DFT results

Formula & Space group & Case & Functional & Remark & Result \\
\hline
C4H4BrCuO4PS & P21/c & - & r2SCAN+rVV10 & - & energy above hull 254 meV/atom; cohesive energy 4.64 eV/atom; density 2.72 g/cm³ \\
Na$_3$Cd$_2$FeO$_6$ & C2/m & - & r2SCAN+U & - & computed least direct gap 0.94 eV \\
amorphous In38Zn34Hf28 oxide & - & - & r2SCAN+rVV10 & a learned potential made the glass & density 7.39 g/cm³ \\
NiGa$_2$GeO$_6$ & C2/c & - & r2SCAN+U & - & electrons per atom (filled shells, Ge 4s) 0.6; band centre from the valence band top (filled shells, Ge 4s) -8.14 eV; electrons per atom (filled shells, Ge 4p) 0.9; band centre from the valence band top (filled shells, Ge 4p) -5.15 eV; electrons per atom (filled shells, O 2p) 5.0; band centre from the valence band top (filled shells, O 2p) -3.19 eV \\
Pt$_3$Ga (0 0 1) surface & I4/mcm & terminated by half a plane of Pt, with PtGa beneath & r²SCAN & - & tensile surface stress averaged over directions 1.5 N/m \\
aurivilliusite (Hg$_2$OI) & - & - & r2SCAN+rVV10 & - & bulk over shear modulus 4.75; longitudinal sound speed 2.48 km/s; transverse sound speed 1.01 km/s; mean sound speed 1.14 km/s; Debye temperature 116 K; minimum lattice thermal conductivity 0.29 W/(m K) \\
LuTe & P$\bar{6}$m2 & - & r2SCAN+rVV10 & the magnetic order is undecided & net moment 0.40 μB per atom \\
Ag$_3$(PO$_4$)$_2$ & P1 & - & r²SCAN & - & nearest neighbours (P–O) 1.49 Å; nearest neighbours (Ag–O) 2.10 Å \\
Tl2RuCl2F4 & P-1 & - & r²SCAN & - & energy above hull 4 meV/atom; cohesive energy 3.56 eV/atom; density 5.46 g/cm³; formation energy with spin-orbit coupling -1.672 eV/atom \\
AgMgCl$_3$ & R$\bar{3}$ & - & a hybrid's calculation of manganese's light (HSE06 ΔSCF on r2SCAN+U's structure, scaled to measurement) & - & energy of Mn²⁺'s emission 1.95 eV \\
MgGa$_2$TeSe$_3$ & P1 & - & r2SCAN and r2SCAN+rVV10 & signs depend on the cell's orientation & Pockels coefficient (r51) 0.80 pm/V; Pockels coefficient (r42) -0.77 pm/V; Pockels coefficient (r13) 0.73 pm/V; Pockels coefficient (r31) -0.70 pm/V; Pockels coefficient (r43) 0.66 pm/V; Pockels coefficient (r32) 0.64 pm/V \\
ZrRh3Ge2 & P63/mmc & - & r²SCAN & - & volume 15.3 Å³ per atom \\
K$_2$Cd$_2$O$_3$ & P2$_1$/c & - & r²SCAN & - & mean phonon frequency (K) 127 cm-1; mean phonon frequency (Cd) 125 cm-1; mean phonon frequency (O) 325 cm-1 \\
K$_2$Co(SeO$_3$)$_2$ & C2/m & - & r2SCAN+U & - & computed least direct gap 3.75 eV \\
Sc$_4$SnC$_2$As & P$\bar{6}$m2 & Sn-119 Mossbauer data & r²SCAN & - & isomer shift against CaSnO3 or SnO2 (Sn) 2.25 mm/s; quadrupole splitting (Sn) 3.22 mm/s; field gradient Vzz (Sn) -38.8 ×10²¹ V/m²; field gradient's asymmetry (Sn) 0.00 \\
Cd$_2$SnGeP$_4$ & I$\bar{4}$ & - & TASK & - & computed excess of the least direct gap over the band gap in TASK 0.00 eV \\